DFT results

Compound; Space group; Case; measured; Theory; Remark; Volume [Å³/atom]
C20H18F2N2O4; P-1; -; -; PET-OMat-S+D3(BJ) (machine-learned potential); -; 8.9
monoclinic Mg2SnO3; P2/m; -; -; WC; -; 12.3
δ-AuSn; P63/mmc; -; volume = 22.35 Å³/atom (diffraction); PBEsol; -; 22.4
monoclinic Fe3Pt2Ni; C2/m; at 6 GPa; -; HSE06; -; 13.2
cubic Mn21Ru2C6; Fm-3m; -; -; r²SCAN; -; 11.1
trigonal RbAgGeF6; P312; -; -; r²SCAN; -; 18.2
monoclinic RuGe2; C2/m; uniaxial strain ε = -0.5% along [100]; -; r2SCAN+rVV10; -; 15.4
tetragonal ZrPd2Au; I4/mmm; at 20 GPa; -; HSE06; -; 15.2
orthorhombic ScZnGa6; Cmmm; -; -; r²SCAN; -; 17.5
tetragonal BiPOS2; P4/nmm; -; -; vdW-DF2; -; 20.7
orthorhombic AgRhF4; Cmmm; -; -; r2SCAN+D3(BJ)-ATM; -; 14.6
BaRh2Cd; R-3m; -; -; HSE06; -; 25.4
tetragonal CuMoTeO6; P-421m; -; -; r2SCAN+rVV10; -; 12.8
Se9S; P3121; -; -; r2SCAN+rVV10; -; 26.6
trigonal KNaCd2Sb2; P-3m1; -; -; PBEsol; -; 29.1
monoclinic TlGaAl3O8; Cm; -; -; MACE-MPA-0 (machine-learned potential); -; 10.8
La6Ni2Rh; P21/c; -; -; r²SCAN; -; 29.8
monoclinic SrCuSn4; P21/m; -; -; r²SCAN; -; 26.2
Ta2W4Mo; R-3m; -0.8% uniaxial strain along [0001]; -; HSE06; -; 16.2
monoclinic CaTlInBr4; Cm; -; -; LDA; doubtful: it relaxed to a cell whose proportions differ from the given one's by over 8%; 29.2
half-Heusler NbFeBi; -; -; -; PBEsol; -; 18.1
Al5As2Sb3; R-3m; +2% uniaxial strain along [0001]; -; r²SCAN; -; 21.5
orthorhombic HfZrN; Cmmm; -; -; r2SCAN+SOC; -; 15.7
trigonal CsRb3W2S8; P-3m1; -; -; r2SCAN+rVV10; -; 35.8